amorphous Zr67Hf25Si8 oxide was studied in r²SCAN+rVV10 (remark: a learned potential made the glass), where its specific heat capacity in the harmonic approximation at 100 K equals 0.152 J/g·K, its specific heat capacity in the harmonic approximation at 150 K equals 0.240 J/g·K, its specific heat capacity in the harmonic approximation at 200 K equals 0.309 J/g·K, its specific heat capacity in the harmonic approximation at 250 K equals 0.360 J/g·K, its specific heat capacity in the harmonic approximation at 300 K equals 0.398 J/g·K and its specific heat capacity in the harmonic approximation at 400 K equals 0.446 J/g·K.

MoBr3 (P63/mcm) was studied in r²SCAN+U+rVV10, where its cell volume per atom equals 29.9 Å^3/atom. In the lab, MoBr3 (Pmmn) shows a volume of 28.53 Å³/atom (diffraction).